The (100) surface of PdIn2 [Fddd] (8.2 Å film) was studied in r²SCAN, where its mean distance to the nearest neighbour equals 2.693 Å, its distance between the film's outermost nuclei equals 6.796 Å and its shortest distance between two atoms equals 2.641 Å.
Within HSE, HfK₂F₆ [Fm3̄m] is found to have an electronic permittivity of 1.93, a refractive index of 1.39, a birefringence of 0.000, a reflectance below the gap of 0.026 and an electronic polarisability of 8.68 Å³ per formula unit. When HfK2F6 (monoclinic, C2/c) is measured, the refractive index is 1.461 (single crystal, greatest principal value).
a (110)-oriented YB₆ surface [Pm3̄m] (5.8 Å slab) was studied in HSE, where its density of states within about 0.2 eV of the Fermi level equals 0.305 states/eV per atom.
RuBrCl6 [C2/c] was studied in r2SCAN+rVV10, where its distance to the next valence band of its spin equals 0.00 eV.
Cu₃K₃P₂ [R3̄m] was studied in r²SCAN, where its rms displacement along one axis at 0 K (K) equals 0.067 Å, its rms displacement along one axis at 0 K (Cu) equals 0.054 Å and its rms displacement along one axis at 0 K (P) equals 0.056 Å.
stannite ZnCu₂SiS₄ was studied in GGA-PBEsol (remark: doubtful: it relaxed to a cell whose proportions differ from the given one's by over 8%), where its volume equals 17.6 Å³ per atom. As measured, ZnCu2SiS4 (Pmn21) has a volume of 18.26 Å³/atom (296 K, diffraction).
RhCuZnGa [Pmmm] was studied in r²SCAN, where its reflectance (450 nm) equals 41 %, its reflectance (550 nm) equals 36 %, its reflectance (633 nm) equals 55 % and its reflectance (650 nm) equals 58 %.
PuAgKBr₆ [P3̄1c] was studied in r2SCAN+U, where its energy above hull equals 21 meV/atom and its density equals 4.42 g/cm³.
Within GGA-PBEsol, GaNaK₂I₄ [P2/m] is found to have a lowest optical phonon at the zone centre (negative if imaginary) of 29.13 cm⁻¹, a mean electronic relative permittivity of 3.893 and a long-wavelength refractive index (mean over directions) of 1.973.
delafossite ScCuO₂ [R3̄m] (temperature: 300) was studied in HSE, where its lattice thermal conductivity along c at 300 K by the Boltzmann equation in HSE06 equals 47.16 W/(m K).
Ba2Pd3AuGe4 [P-4m2] was studied in r²SCAN, where its mean Bader basin volume (Ba) equals 24.5 Å³, its mean Bader basin volume (Pd) equals 21.6 Å³, its mean Bader basin volume (Au) equals 23.7 Å³ and its mean Bader basin volume (Ge) equals 19.3 Å³.
Within r²SCAN, Rh₅Hf₄Sc [P4/mmm] is found to have a field gradient Vzz (Sc) of -0.51 ×10²¹ V/m², a field gradient's asymmetry (Sc) of 0.00, a quadrupole coupling size (Sc) of 2.73 MHz and a highest NQR line (Sc) of 0.584 MHz.
Within r2SCAN+rVV10, Au₃Pd₃Te₈ [R3̄m] is found to have an energy of formation of -0.16 eV per atom.
Within r2SCAN+rVV10, C₂₆H₃₄Cl₂N₆O₄ [P1̄] is found to have a nearest neighbours (H–O) of 0.97 Å, a nearest neighbours (H–N) of 1.03 Å, a nearest neighbours (C–H) of 1.08 Å, a nearest neighbours (C–N) of 1.32 Å, a nearest neighbours (C–C) of 1.36 Å and a nearest neighbours (H–Cl) of 2.16 Å.
Within r²SCAN, Y2HfPt2 [P4/mbm] is found to have a field gradient Vzz (Y) of -7.07 ×10²¹ V/m², a field gradient's asymmetry (Y) of 0.45 and a field gradient's asymmetry (Hf) of 0.00.
a (201̄)-oriented CuBSeS surface [Cc] (outermost layer CuS, subsurface B, from the bulk band edges) was studied in r²SCAN, where its surface ionization energy equals 5.03 eV.
Within r²SCAN, Cd₄Mg₂S₃Se₃ [P3m1] ((0001) plane strained biaxially by +1%) is found to have a volume of 26.5 Å³ per atom.
Within PET-OMat-S (machine-learned potential), Ir₂BaSb₂ [I4/mmm] is found to have a shear modulus (Hill average) of 22.49 GPa, a Young's modulus (Hill average) of 59.84 GPa, an elastic constant C11 of 113.9 GPa, an elastic constant C12 of 64.98 GPa, an elastic constant C13 of 51.64 GPa and an elastic constant C33 of 49.61 GPa.
Within r2SCAN+U, Co₂SeO₃F₂ [Pnma] (T = 300 K) is found to have a lattice thermal conductivity (a) of 4.7 W/(m K), a lattice thermal conductivity (b) of 6.6 W/(m K) and a lattice thermal conductivity (c) of 4.0 W/(m K).
melt-quenched amorphous Ge₃₂Se₃₄Te₃₄ was studied in r2SCAN with HSE06's shift (remark: a learned potential made the glass), where its refractive index at 1550 nm equals 3.371.
GaTa₂C [R3m] was studied in HSE, where its lowest optical phonon at the zone centre (negative if imaginary) equals 108.8 cm⁻¹.
Within r²SCAN, Cu₂Pt₂Zr₃Hf₅ [Cm] (P = 1.5 GPa) is found to have a density of states within about 0.4 eV of the Fermi level of 0.629 states/eV per atom.
Within r²SCAN, a (001)-oriented ScLaSi surface [I4/mmm] (outermost layer La, subsurface Si) is found to have a tensile surface stress averaged over directions of 1.5 N/m.
Nb2TaMo [Cmm2] was studied in optB88-vdW, where its density of states within about 0.2 eV of the Fermi level equals 1.054 states/eV per atom and its mean Fermi velocity equals 4.846 10⁵ m/s.
LaLi₂NaP₂ [P3̄m1] (T = 600 K) was studied in r²SCAN, where its frequency below which heat is carried in 100 nm grains (50%) equals 63 cm-1 and its frequency below which heat is carried in 100 nm grains (90%) equals 206 cm-1.
The Al(2p3/2) photoemission peak of D022 Al₃Ti [I4/mmm] was studied in HSE, where its binding energy from the Fermi level equals 72.17 eV.
MgRh2NiC [P4/mmm] was studied in HISS, where its density of states within about 0.2 eV of the Fermi level equals 0.073 states/eV per atom, its shear modulus (Hill average) equals 107.4 GPa, its Young's modulus (Hill average) equals 278.0 GPa, its elastic constant C11 equals 420.9 GPa, its elastic constant C12 equals 168.4 GPa and its elastic constant C13 equals 127.9 GPa.
Zr₃Pt on an a-HfO₂ substrate was studied in r2SCAN with HSE06 band edges (remark: a learned potential made the glass; doubtful), where its hole barrier equals 4.39 eV.
PdTe2 [R-3m] was studied in r²SCAN, where its calculated band gap equals 0.00 eV. In experiments on PdTe2 (P-3m1), the band gap is 0 eV (a metal, no gap).
Within r²SCAN, a (101̄4)-oriented Ga₂CaAs₂ surface [R3̄m] (outermost layer Ga, subsurface CaAs₂) is found to have a surface energy of 0.52 J/m².
Within r²SCAN, Ga₂Ca₂NaN₂F [I4/mmm] is found to have a bulk modulus of 76 GPa.
Within PBEsol+DMFT, Co4AsP3S4 [Cm] is found to have a largest lasting moment of a d shell in the paramagnet of 0.074 μB and a largest instantaneous moment of a d shell of 1.312 μB.